Computed values

| crystal | space group | system | measured | method | result |
|---|---|---|---|---|---|
| EuMgIn3 | I-4m2 | - | - | PBE | maximum local magnetic moment 6.90 μ_B; saturation magnetization 0.59 T; magnitude of the spin polarization at the Fermi level 18 %; E(lowest non-FM order) − E(FM) 2 meV per magnetic atom |
| GaMo2O6 | P42/mnm | - | - | PBEsol | E_f -1.96 eV atom⁻¹ |
| ThPd2Be2 | I4/mmm | - | - | r2SCAN | ρ(300 K) for 8 nm × 8 nm wire from r2SCAN 33.5 μΩ-cm |
| MgPb | R-3m | (11-20) surface, 5.3 Å film | - | PBEsol | near-Fermi-level density of states (DOS, window half-width ≈ 0.2 eV) 0.482 states/eV per atom |
| CaMgIr4B4 | F222 | - | - | r2SCAN | total magnetic moment per atom 0.00 μ_B/atom |
| HgIn2S2 | P-3m1 | - | - | HSE06 | calculated minimum direct band gap 1.57 eV |
| Fe4AlGe3 | R3 | - | - | r2SCAN | bulk elastic modulus 130 GPa |
| LiScS2 | P3m1 | - | - | r2SCAN | E_f -1.99 eV atom⁻¹ |
| zircon-type ZrSiO4 | - | under 10 GPa pressure | ZrSiO4 (I41/amd) at ambient pressure: volume 10.90 Å³/atom (diffraction) | rigid-ion Morse (force field) | volume per atom 10.5 Å^3/atom |
| Rb2PdI5 | C2/m | - | - | r2SCAN | volume per atom 43.4 Å^3/atom |
| La4PTe3 | Pm-3m | - | - | PBEsol | isotropic aggregate V_S 2.215 km s⁻¹; Debye characteristic temperature from elastic data 233.8 K |
| Li2PtP | R3m | - | - | r2SCAN | solar absorption efficiency of a flat surface 47 %; LSPR quality factor −ε′/ε″ (λ = 633 nm) 0.79; optical reflectivity at a wavelength of 633 nm 56 %; visible light transmission (VLT) at 10 nm film thickness 59 %; ΔR between polarizations at 633 nm 50 points; principal plasma energy ratio ħω_p,mid/ħω_p,max 1 |
| LiBGeO4 | I-4 | - | volume 9.99 Å³/atom (diffraction) | LDA | volume per atom 9.7 Å^3/atom |
| 4H-SnS2 | - | - | - | PET-OMat-S+D3(BJ) (machine-learned potential) | volume per atom 22.7 Å^3/atom |
| LaAlH6 | R-3 | temperature: 300, bands: hse06, carriers: holes, doping: 19 | - | strained cells' stresses (r2SCAN) | longitudinal modulus C_L as entered in AMSET 120 GPa |
| Na2C2 | P42/mnm | - | - | mBJ | calculated offset of the smallest direct gap above E_g from the modified Becke–Johnson (mBJ) potential 0.00 eV |
| LiBF4 | I41/amd | - | - | r2SCAN+rVV10 | total (electronic + ionic) dielectric constant 10.7 |
| B2PSb | R3m | (0001) in-plane biaxial strain of +2% | - | PBEsol | G_VRH 103.3 GPa; Hill-averaged Young's modulus 236.8 GPa; elastic tensor component C11 244.6 GPa; elastic tensor component C12 39.81 GPa; elastic tensor component C13 34.69 GPa |
| ScInO2 | R-3m | - | - | r2SCAN+rVV10 | ρ_calc 5.62 g/cm3; atomization energy per atom 5.89 eV atom⁻¹; density of states at the Fermi energy 0.043 per eV per atom |
| zincblende ZnSe | - | (001) in-plane biaxial strain of +0.8% | unstrained ZnSe (F-43m): volume 22.76 Å³/atom (diffraction) | PBE | volume per atom 23.7 Å^3/atom |
| GeZnSSe | Pmm2 | - | - | PBE | near-Fermi-level density of states (DOS, window half-width ≈ 0.2 eV) 0.083 states/eV per atom |
| RaTiO3 | Cmcm | - | - | r2SCAN | ε_∞ (r2SCAN) 3.48 |
| Pd2Cu2Zn3Sn2 | R-3m | wavelength: 800, thickness: 10 | - | PBEsol | minimum plasma energy over polarizations 6.32 eV; optical reflectivity at a wavelength of 800 nm 66 %; LSPR quality factor −ε′/ε″ (λ = 800 nm) 0.50; L* 84; a* 0.00; b* 7 |
| LaVOSe2 | C2/m | - | - | r2SCAN | maximum local magnetic moment 1.86 μ_B; saturation magnetization 0.00 T; magnitude of the spin polarization at the Fermi level 0.0 %; E(lowest non-FM order) − E(FM) -65 meV per magnetic atom |